Computed values

According to r²SCAN+U, orthorhombic ZnNiPt₂O₆ (Cmmm) has a bulk modulus B of 228 GPa. At the HSE06 level, tetragonal Mg₂La₂Sb₂P (I4/mmm) shows a bulk modulus B of 58 GPa. At the MACE-MPA-0 (machine-learned potential) level, monoclinic Ca₃PbAg₄Bi₄ (Cm) shows a bulk modulus B of 38 GPa. At the PBE0-1/3 level, trigonal In₂SiGeO₆ (P31m) shows a bulk modulus B of 129 GPa. At the r2SCAN level, hexagonal LaRh₄Cu (P6̄m2) shows a bulk modulus B of 173 GPa. At the PBEsol level, orthorhombic InGaB₂Sb₄ (Amm2) shows a bulk modulus B of 66 GPa. According to r²SCAN+rVV10, tetragonal lanthanum diselenide (P4/nmm) has a bulk modulus B of 76 GPa. According to r2SCAN, cubic MnNiIrAl (F4̄3m) has a bulk modulus B of 200 GPa. According to r2SCAN, TaPt6In (P4/mmm) has a bulk modulus B of 242 GPa. At the PBEsol level, tetragonal BeZnGe₂As₄ (I4̄2m) shows a bulk modulus B of 72 GPa. According to r²SCAN+rVV10, C14H12CdN8S2 (C2/c) has a bulk modulus B of 16 GPa. According to r²SCAN+rVV10, tetragonal NaMgPS₄ (I4̄) has a bulk modulus B of 28 GPa. At the r2SCAN level, tetragonal Cu₃Ga (I4/mmm) shows a bulk modulus B of 149 GPa. At the r2SCAN level, Sr2PdPtGa4 (Amm2) shows a bulk modulus B of 61 GPa. At the r2SCAN level, Sr2AuIn6 (P-3m1) shows a bulk modulus B of 46 GPa. At the r²SCAN+U level, CuNiAuO4 (Imma) shows a bulk modulus B of 163 GPa. According to PET-OMat-S (machine-learned potential), triclinic YScAlIn₃Te₆ (P1) has a bulk modulus B of 25 GPa. At the r2SCAN level, trigonal Na₂Ba₆Nb₂O₉(PO₄)₂ (P3̄m1) shows a bulk modulus B of 89 GPa. At the r2SCAN level, Ce3Ru4Al12 (P63/mmc) shows a bulk modulus B of 121 GPa. Experimentally, Mo2Ga2C (P63/mmc) has a bulk modulus of 139 GPa (synchrotron X-ray diffraction in a diamond anvil cell). According to HISS, Mo2Ga2C (P63/mmc) has a bulk modulus B of 188 GPa. At the r²SCAN+U level, YMo16O44 (P1) shows a bulk modulus B of 35 GPa. According to PET-MAD-S 1.6 (machine-learned potential), ZrPd2Ga (P63/mmc) has a bulk modulus B of 150 GPa. According to r²SCAN+U, trigonal La₃MnGa₅O₁₄ (P321) has a bulk modulus B of 145 GPa. At the r²SCAN+U level, Mg2FeO4 (Cmmm) shows a bulk modulus B of 135 GPa.